GGA-PBEsol gives AlTa (P-6m2) a standard entropy at 298.15 K of 60.62 J/(mol K).

r²SCAN predicts that Au10In3 with Ni on 1 of 20 Au sites has a reaction volume change ΔV/V_0 (elements → compound) of -6.70 %, a formation energy relative to the pure elements of -0.120 eV/atom and an energy above the convex hull of competing phases of 0.011 eV/atom.

r²SCAN gives Rh4TiLa2Sb3 (P-4m2) a hull distance of 67 meV per atom, a cohesive energy of the solid of 5.15 eV/atom, a density of states at the Fermi level of 0.64 per eV per atom, a bare electronic specific heat coefficient γ of 15.2 mJ/(mol K²), a mass density of 8.67 g cm⁻³ and a ΔH_f (incl. SOC) of -0.954 eV/atom.

r2SCAN+rVV10 gives melt-quenched amorphous Nb16.7La9Al7.7O66.7 (remark: a learned potential made the glass) a vibrational entropy (300 K) of 2.38 k_B per atom and a phonon zero-point energy of 71.0 meV per atom.

r2SCAN, harmonic gives ULi4O5 (I4/m) a r2SCAN first phonon gap ω_top/ω_bottom (no gap = 1) of 1, a ZPVE (r²SCAN) of 62.6 meV per atom and a S_vib(298 K, r2SCAN) of 192 J/(mol K).

r²SCAN gives WN2 (Fd-3m) a vibrational entropy at 50 K of 8.4 J/(mol K), a vibrational entropy at 100 K of 21.3 J/(mol K), a vibrational entropy at 200 K of 46.5 J/(mol K), a vibrational entropy at 298 K of 66.9 J/(mol K), a vibrational entropy at 600 K of 110.1 J/(mol K) and a vibrational entropy at 1000 K of 145.5 J/(mol K).

r²SCAN predicts that Zn2Cu2La3Si4 (Immm) has a hull distance of 25 meV per atom, a cohesive energy of the solid of 4.39 eV/atom, a density of states at the Fermi level of 0.38 per eV per atom, a bare electronic specific heat coefficient γ of 10.0 mJ/(mol K²) and a mass density of 5.94 g cm⁻³.

r²SCAN predicts that Y6In2O (Fm-3m) has a hull distance of 57 meV per atom, a cohesive energy of the solid of 4.59 eV/atom, a density of states at the Fermi level of 0.69 per eV per atom, a bare electronic specific heat coefficient γ of 14.67 mJ/(mol K²) and a mass density of 5.67 g cm⁻³.

r2SCAN+rVV10 predicts that melt-quenched amorphous Hf21.4Mg15.5La1.9O61.2 (remark: a learned potential made the glass) has a vibrational entropy (300 K) of 2.36 k_B per atom and a phonon zero-point energy of 67.7 meV per atom.

r²SCAN gives Mg2C3 (Pnnm) a vibrational entropy at 50 K of 2.0 J/(mol K), a vibrational entropy at 100 K of 12.0 J/(mol K), a vibrational entropy at 200 K of 42.5 J/(mol K), a vibrational entropy at 298 K of 72.0 J/(mol K), a vibrational entropy at 600 K of 139.5 J/(mol K) and a vibrational entropy at 1000 K of 196.5 J/(mol K).

r²SCAN gives Bi2Ta3S6 (P63/mcm) a heat capacity at 50 K and constant volume of 75 J/(mol K), a heat capacity at 100 K and constant volume of 138 J/(mol K), a heat capacity at 200 K and constant volume of 216 J/(mol K), a heat capacity at 298 K and constant volume of 244 J/(mol K), a heat capacity at 600 K and constant volume of 266 J/(mol K) and a heat capacity at 1000 K and constant volume of 272 J/(mol K).

PBEsol+DMFT gives RhO2 (R-3m) an electronic heat capacity coefficient of 10.782 mJ/(mol K²).

As measured, GaN (P63mc) has a heat capacity of 35.16 J/(mol K) (300 K, handbook value). r²SCAN gives GaN a heat capacity at 50 K and constant volume of 3.6 J/(mol K), a heat capacity at 100 K and constant volume of 12.8 J/(mol K), a heat capacity at 200 K and constant volume of 26.2 J/(mol K), a heat capacity at 298 K and constant volume of 35.0 J/(mol K), a heat capacity at 600 K and constant volume of 45.0 J/(mol K) and a heat capacity at 1000 K and constant volume of 48.0 J/(mol K).

GGA-PBEsol predicts that MgCN2 (C2/m) has a directionally averaged linear coefficient of thermal expansion (CTE) at 300 K of 10.88 ppm/K, a Grüneisen constant γ at 300 K of 1.234, a C_p at 300 K of 65.68 J/(mol K) and a standard entropy at 298.15 K of 56.60 J/(mol K).

r²SCAN predicts that Ca2Sr3Ba3 (Pmmm) has a hull distance of 35 meV per atom, a cohesive energy of the solid of 1.94 eV/atom, a density of states at the Fermi level of 0.84 per eV per atom, a bare electronic specific heat coefficient γ of 15.84 mJ/(mol K²) and a mass density of 2.81 g cm⁻³.

PBEsol+DMFT predicts that ScNiNS (P4/mmm) has an electronic heat capacity coefficient of 5.152 mJ/(mol K²).

PBEsol+DMFT gives Pt3Ir2Co5 (P3m1) an electronic heat capacity coefficient of 134.3 mJ/(mol K²).

r²SCAN gives Ni5Cr (Cmmm) a hull distance of 28 meV per atom, a cohesive energy of the solid of 4.43 eV/atom, a density of states at the Fermi level of 1.00 per eV per atom, a bare electronic specific heat coefficient γ of 14.10 mJ/(mol K²) and a mass density of 8.82 g cm⁻³.

r²SCAN predicts that Rh2Pt6Sn (P42/mnm) has a hull distance of 25 meV per atom, a cohesive energy of the solid of 5.52 eV/atom, a density of states at the Fermi level of 0.96 per eV per atom, a bare electronic specific heat coefficient γ of 20.43 mJ/(mol K²), a mass density of 17.99 g cm⁻³ and a ΔH_f (incl. SOC) of -0.150 eV/atom.

PBEsol+DMFT predicts that B19 PtV (Pmma) has an electronic heat capacity coefficient of 6.282 mJ/(mol K²).

r²SCAN gives Ru3La2 (Cmce) a hull distance of 12 meV per atom, a cohesive energy of the solid of 5.53 eV/atom, a density of states at the Fermi level of 0.47 per eV per atom, a bare electronic specific heat coefficient γ of 5.50 mJ/(mol K²) and a mass density of 8.78 g cm⁻³.

GGA-PBEsol predicts that Ga2Al2N3Sb (Cmm2) has a lowest optical-branch frequency at the BZ center (negative for an imaginary mode) of 93.91 cm^-1, a directionally averaged linear coefficient of thermal expansion (CTE) at 300 K of 7.423 ppm/K, a Grüneisen constant γ at 300 K of 1.147, a C_p at 300 K of 166.08 J/(mol K) and a standard entropy at 298.15 K of 185.52 J/(mol K).

r2SCAN+rVV10 gives La6SrTe8 (Fm-3m) a hull distance of 16 meV per atom, a cohesive energy of the solid of 5.02 eV/atom, a density of states at the Fermi level of 0.35 per eV per atom, a bare electronic specific heat coefficient γ of 12.2 mJ/(mol K²), a mass density of 6.00 g cm⁻³ and a ΔH_f (incl. SOC) of -1.860 eV/atom.

r2SCAN+rVV10 predicts that La6Ge2SiTe3 (C2/m) has a hull distance of 15 meV per atom, a cohesive energy of the solid of 5.27 eV/atom, a density of states at the Fermi level of 0.09 per eV per atom, a bare electronic specific heat coefficient γ of 2.6 mJ/(mol K²), a mass density of 5.91 g cm⁻³ and a ΔH_f (incl. SOC) of -1.448 eV/atom.